r2SCAN meta-GGA predicts that orthorhombic Li-Mg compound Li₃Mg₁₃ [Amm2] has an unscreened Drude plasma energy of 5.78 eV, a minimum unscreened ħω_p over polarizations of 5.44 eV, a first (lowest) plasmon energy of 10.49 eV, a localized surface plasmon resonance quality factor −ε1/ε2 at 633 nm of 2.4, a percentage of solar radiation absorbed by an opaque slab of 15 % and a visible light transmission (VLT) through a 10 nm film of 23 %.

Measurements on SiC (P63mc) find a band gap of 3.0 eV (6H, indirect). GGA-PBEsol gives 6H-carborundum [P6₃mc] a computed electronic band gap of 1.91 eV.

r²SCAN + SOC gives monoclinic Mn-Pd-Pt-Cu compound Mn₂Pd₂PtCu₂ [C2/m] a Cu orbital magnetic moment (spin quantization axis along b) of 0.005 μB.

HSE06 hybrid DFT gives an interstitial carbon atom (Cᵢ) in amorphous Al₀.₅N₀.₅ (⟨…⟩ over sites) (remark: this method failed its lab check in oxides; a learned potential made the glass) a U_eff (q = +2) of 2.01 eV, a U_eff (q = +1) of -0.09 eV, a U_eff (q = 0) of 0.57 eV, a U_eff (q = -1) of 0.17 eV and a U_eff (q = -2) of 0.80 eV.

r²SCAN+rVV10 predicts that Ba2ZnBi5 [I4mm] has an ε1 at 633 nm of -12 and an imaginary part of the dielectric function at 633 nm of 12.

r2SCAN meta-GGA predicts that tetragonal SrCu₄TiO(PO₄)₄ [P42₁2] has a band-gap shift per unit pressure of 5.0 meV/GPa, a computed dE_g/d ln V of -0.42 eV, a computed change in the smallest direct energy gap per unit volumetric strain of -0.98 eV, a slope of ln(magnetic moment) vs. ln(volume) of -0.02 and a bulk modulus under hydrostatic loading of 83.4 GPa.

r²SCAN+rVV10 predicts that Im3̄m Ta(100)/P6₃/mcm Ti₅Si₃(101̄0) has a work of separation W_sep of 4.17 J m⁻², a shortest distance across the interface of 2.38 Å and a contact potential Vc of 0.0958 eV.

HSE06 hybrid DFT predicts that the (010) surface of AuTe2Cl [Cm] (4.0 Å film) (remark: doubtful) has a computed direct band gap of 0.923 eV.

SevenNet-l3i5 (machine-learned potential) gives tetragonal CaPtN (calcium platinum nitride) [P4₂/mmc] (remark: without LO-TO splitting) a maximum zone-center phonon frequency (no LO-TO splitting) of 831 cm^-1.

r2SCAN meta-GGA predicts that monoclinic KAlP₄O₁₂ [C2/m] has an effective hole mass along a direction tilted 5° from the c axis of 5.3 m₀, a hole effective mass at 5° from the a* axis of 22 m₀ and a b-axis hole effective mass of 38 m₀.

GGA-PBEsol predicts that hexagonal Tm₂Te (thulium telluride) [P6₃/mmc] has a ρ_calc of 8.94 g/cm^3, an E_hull (compound itself excluded from the hull) of 130 meV/atom and a D(EF) of 0.86 per eV per atom.

r²SCAN, Reuss's bound, as under hydrostatic pressure predicts that matlockite-type lead bromofluoride has a B0 of 33 GPa.

HSE06 hybrid DFT gives the Sr 3d5/2 core level of SrV2O6 [Pnma] a binding energy EB (E_VBM = 0) of 128.98 eV.

r2SCAN meta-GGA gives tetragonal CaLa₂S₂F₄ [I4/mmm] a u_rms of Ca along c at 298 K of 0.087 Å, an rms vibrational amplitude of calcium in a direction perpendicular to c at 298 K of 0.081 Å, a u_rms of La along c at 298 K of 0.078 Å, an rms vibrational amplitude of lanthanum in a direction perpendicular to c at 298 K of 0.070 Å, a u_rms of S along c at 298 K of 0.084 Å and an rms vibrational amplitude of sulfur in a direction perpendicular to c at 298 K of 0.080 Å.

HSE06 + SOC gives trigonal CaMg₂Sb₂ (calcium magnesium antimonide) [P3̄m1] an undoped electrical conductivity over relaxation time along the a axis at 600 K of 9.9e-05 ×10¹⁸ per Ω m s, an undoped electrical conductivity over relaxation time along the a axis at 900 K of 0.0080 ×10¹⁸ per Ω m s, a σcc/τ at zero doping and T = 600 K of 8.2e-05 ×10¹⁸ per Ω m s and a σcc/τ at zero doping and T = 900 K of 0.0056 ×10¹⁸ per Ω m s.

Experiment gives unstrained Pd (Fm-3m) a volume of 14.71 Å³/atom (diffraction). GFN1-xTB (tight binding) predicts that Pd [Fm-3m] (-0.8% uniaxial strain along [111]) has a mean atomic volume of 15.8 Å^3/atom.

r²SCAN + SOC predicts that negative charge carriers (e⁻) in orthorhombic AuAlTe₂ (gold aluminum telluride) [Ibam] has a thermopower S with 1e+18 carriers/cm³ at 900 K of -461 uV/K, a thermopower S with 1e+19 carriers/cm³ at 900 K of -269 uV/K and a thermopower S with 1e+20 carriers/cm³ at 900 K of -112 uV/K.

r²SCAN+rVV10 gives RuBr4 [Cmmm] a heat of formation of -0.36 eV per atom.

r2SCAN meta-GGA gives cubic In₃AlSb₄ (indium aluminum antimonide) [P4̄3m] an Al rms vibrational amplitude per axis at 0 K of 5.6 pm, an Al rms vibrational amplitude per axis at 300 K of 11.4 pm, an In rms vibrational amplitude per axis at 0 K of 4.3 pm, an In rms vibrational amplitude per axis at 300 K of 12.0 pm, a Sb rms vibrational amplitude per axis at 0 K of 4.0 pm and a Sb rms vibrational amplitude per axis at 300 K of 11.0 pm.

r²SCAN+rVV10 predicts that P4₁32 Nb₃Al₂C(100)/I4₁/amd Zr₉S₂(001) has a work of separation W_sep of 4.27 J m⁻², a shortest distance across the interface of 2.18 Å and a contact potential Vc of 0.457 eV.

r2SCAN meta-GGA gives orthorhombic Pd₃In₂As (palladium indium arsenide) [Cmcm] a lightness (L*) of 80, an a* (CIELAB colour) of -1, a yellowness (b*) of 5 and a C* (CIELAB color) of 5.

r²SCAN+rVV10 shifted to the HSE06 gap predicts that triclinic GaSe₂ (gallium selenide) [P1̄] has a n (λ = 589 nm, E at 25° to a) of 2.60, a principal index of refraction at λ = 589 nm with vibration direction 32° from c of 2.71 and a RI at 589 nm (vibration direction 47° from b) of 2.89.

HSE06+D3(BJ) gives C8H8N2O2 [C2/c] (at 3 GPa) a computed electronic band gap of 3.37 eV.

r2SCAN meta-GGA predicts that La4RuIr [C2/c] has a lanthanum 5d density of states at the Fermi energy per eV per lanthanum atom of 0.83, a lanthanum 4f density of states at the Fermi energy per eV per lanthanum atom of 0.077, a ruthenium 4d density of states at the Fermi energy per eV per ruthenium atom of 0.25 and an iridium 5d density of states at the Fermi energy per eV per iridium atom of 0.14.

r²SCAN + SOC predicts that negative charge carriers (e⁻) in monoclinic C₁₆H₁₆I₂O₁₄Zn₂ [C2] (remark: The electrons are so heavy that they may hop rather than move in bands, which the calculation assumes) has a thermopower S with 1e+18 carriers/cm³ at 900 K of -746 uV/K, a thermopower S with 1e+19 carriers/cm³ at 900 K of -547 uV/K, a thermopower S with 1e+20 carriers/cm³ at 900 K of -348 uV/K and a thermopower S with 1e+21 carriers/cm³ at 900 K of -145 uV/K.

r²SCAN+rVV10 gives Fm3̄m TiN(100)/P6₃/mmc LiO(101̄0) (remark: this method failed a lab check: work of separation) a work of separation W_sep of 3.92 J m⁻².

r2SCAN meta-GGA gives orthorhombic Y₃RhIr₂In₂Ge [Amm2] a lightness (L*) of 74, an a* (CIELAB colour) of 2, a yellowness (b*) of -4 and a C* (CIELAB color) of 5.

r2SCAN meta-GGA gives hexagonal Ca-V-Ir compound Ca₂VIr₃ [P6₃/mmc] a mean atomic volume of 17.5 Å^3/atom.

r²SCAN+rVV10 predicts that Fm3̄m SrF₂(110)/R3̄ CaSnO₃(101̄4) has a work of separation W_sep of 1.25 J m⁻², a shortest distance across the interface of 2.13 Å and an interface dipole barrier of -1.53 eV.

r2SCAN meta-GGA predicts that orthorhombic Y₂CoB₁₀ (yttrium cobalt boride) [Pbam] has a lightness (L*) of 68, an a* (CIELAB colour) of 1 and a C* (CIELAB color) of 1.

MACE-MPA-0 (machine-learned potential) predicts that orthorhombic WInO₄ (tungsten indium oxide) [Cmmm] (uniaxial strain ε = +1% along [010]) (remark: doubtful: it relaxed to a cell whose proportions differ from the given one's by over 8%) has an energy relative to the unstrained structure of 0.846 meV/atom and a tension-positive uniaxial stress of 2.083 GPa.

r²SCAN+U predicts that BiCoTeO6 [P-31c] has a Bi RMS displacement per axis at 0 K of 0.031 Å, a Co RMS displacement per axis at 0 K of 0.034 Å, a Te RMS displacement per axis at 0 K of 0.028 Å and an O RMS displacement per axis at 0 K of 0.054 Å.